DFT results

At the r²SCAN level, Ba2CuNbO6 [R-3m] shows an E_form of -2.52 eV atom⁻¹. According to rev-vdW-DF2, I2InK [P4/mmm] has a cell volume per atom of 37.3 Å³ per atom. According to PW91, antifluorite Li2Se [Fm-3m] (at 6 GPa) has a cell volume per atom of 15.8 Å³ per atom. Experiment gives Li2Se (Fm-3m) at ambient pressure a volume of 18.05 Å³/atom (diffraction). At the r²SCAN level, NbO5Th2 [I4/m] shows a calculated smallest direct band-gap energy Eg,dir of 1.13 eV. According to PET-OMat-S (machine-learned potential), IrMoPtW [Pmm2] (remark: without LO-TO splitting) has a top zone-centre optical mode of 201 cm^-1. According to PET-OMAD-S (machine-learned potential), ordered K2Se0.5S0.5 [P4/mmm] has a GH of 9.60 GPa, a Young's modulus (Voigt–Reuss–Hill average) of 24.47 GPa, a highest phonon frequency at q = 0 for the cell used in the calculation of 164.8 cm^-1, a K2S–K2Se mixing energy (Fm-3m endmembers as reference) of 2.447 meV per atom, a VRH Poisson's ratio of 0.274 and a longitudinal sound velocity vl (polycrystalline) of 3.810 km s⁻¹. According to a learned potential, quasi-harmonic to first order, on a structure that the potential relaxed and DFT didn't, Ca4Ge6Ni7 [Im-3m] has an αL (directional avg., 300 K, ML potential) of 17.3 ppm/K, a MLIP-predicted mean CLTE, 300 K to 1000 K of 17.9 ppm/K, a thermodynamic Grüneisen parameter at room temperature computed with a machine-learned interatomic potential of 1.81, a thermal pressure coefficient at room temperature from a machine-learning potential of 4.30 MPa/K, a MLIP-predicted coefficient of thermal expansion αa at room temperature of 17.3 ppm/K and a MLIP-predicted axial thermal expansion coefficient αb at room temperature of 17.3 ppm/K. At the r²SCAN level, AgOPTh [P4/nmm] shows an E_form of -2.07 eV atom⁻¹. At the B3LYP level, aluminum antimonide (AlSb) [F-43m] shows a calculated min. direct gap of 2.933 eV. Experimentally, it has a smallest direct gap of 2.3 eV (zincblende, 0 K, at zone centre). At the r²SCAN level, titanium disilicide (TiSi2) [I4/mcm] shows a mean density of states in a window of roughly ±0.4 eV centred on EF of 0.820 states/eV per atom. According to PBEsol on HSE06 bands + spin-orbit coupling, BCa3N3 [P4/mmm] (-1.2% biaxial strain in the (001) plane) has a μn (directional avg., T = 300 K) of 115.7 cm²/(V s), an electron mobility at room temperature averaged over directions in the strained plane of 103.7 cm²/(V s) and an electron mobility μe normal to the strain plane at room temperature of 139.6 cm²/(V s). At the WC level, delta-AuSn [P63/mmc] shows a mean density of states in a window of roughly ±0.2 eV centred on EF of 0.320 states/eV per atom and a mean carrier speed at the Fermi energy of 11.43 10⁵ m/s. According to r²SCAN+rVV10, perovskite copper selenite has a density of 5.53 g/cm3, an energy relative to competing phases of -10 meV per atom and a cohesive energy of the solid of 3.90 eV atom⁻¹. According to MACE-MPA-0 (machine-learned potential), CMoSiTi [P63mc] has a wavenumber of the lowest-lying optical phonon at the Brillouin zone centre (negative if imaginary) of 78.90 cm^-1. According to r²SCAN+rVV10, AuNa3Se2 [R-3c] has a lowest zone-center optical phonon frequency of 50 cm^-1 and a highest zone-centre phonon wavenumber with the longitudinal-optical (LO) correction of 262 cm^-1. At the HSE06 level, GeHfOs2 [Fm-3m] shows a calculated bandgap energy of 0.00 eV. According to PBE, N2SeTh2 [P-3m1] has a calculated bandgap energy of 1.35 eV. At the Vashishta (force field) level, zinc-blende indium phosphide (+1% biaxial strain in the (110) plane) shows a strain-induced change in total energy of 1.947 meV per atom and an average in-plane normal stress (+ tensile, − compressive) of 1.228 GPa. At the the Hubbard-I limit (on PBEsol, with multiplets scaled to measurement) level, perovskite EuO3Sc shows a ΔCT (occupied bands → 4f states) of 3.2 eV and a rare-earth valence (Hubbard-I) of 3. At the r²SCAN level, cadmium selenate (CdSeO4) [Pmn21] shows a density of 5.23 g/cm3, an energy relative to competing phases of 8 meV per atom and a cohesive energy of the solid of 3.48 eV atom⁻¹. At the PET-OMAD-S (machine-learned potential) level, Cl3HLi4 [Pm-3m] shows an E_form of -1.44 eV atom⁻¹. At the PBE level, CdHgS2 [P3m1] (-3.6% biaxial strain in the (10-10) plane) shows a strain-induced change in total energy of 15.96 meV per atom and an average in-plane normal stress (+ tensile, − compressive) of -2.615 GPa. At the r²SCAN level, zinc-blende LiI [F-43m] shows an ion-clamped dielectric constant of 3.07. As measured, LiI (phase not stated) has an electronic permittivity of 3.8 (from n squared). According to PBE, C15 Pt2Y has a cell volume per atom of 18.9 Å³ per atom. Experiment gives it a volume of 18.34 Å³/atom (diffraction). According to PBEsol, zinc germanium nitride (ZnGeN2) [R-3m] (-1.2% biaxial strain in the (0001) plane) has a C13 of 103.7 GPa, a C33 of 448.9 GPa, a C44 of 59.07 GPa, a strain-induced change in total energy of 5.198 meV per atom, an average in-plane normal stress (+ tensile, − compressive) of -6.710 GPa and a VRH Poisson's ratio of 0.297. According to r²SCAN+rVV10, BHf5Pt3 [P63/mcm] has a magnetization M of 0.00 μB per atom. At the r²SCAN+U level, Na2Ni3O8 [P-1] shows a density of 3.54 g/cm3 and an electronic density of states at the Fermi level N(EF) of 0.36 per eV per atom. According to PBE, cubic rubidium sulfide (remark: doubtful) has an orientationally averaged effective hole mass (harmonic average) of 2.822 m_0. According to r²SCAN, cubic lutetium dihydride has a mean density of states in a window of roughly ±0.2 eV centred on EF of 0.178 states/eV per atom and a mean carrier speed at the Fermi energy of 7.779 10⁵ m/s. According to r²SCAN+D4, yttrium sesquibromide (Y2Br3) [C2/m] has a magnetization M of 0.00 μB per atom. According to G0W0 with spin-orbit coupling, TlLuSe2 [R-3m] has a calculated bandgap energy of 1.73 eV. At the HSE06 level, CsRbHfCl6 [F-43m] shows a calculated smallest direct band-gap energy Eg,dir of 5.55 eV and a calculated band gap in the presence of spin-orbit coupling of 5.45 eV.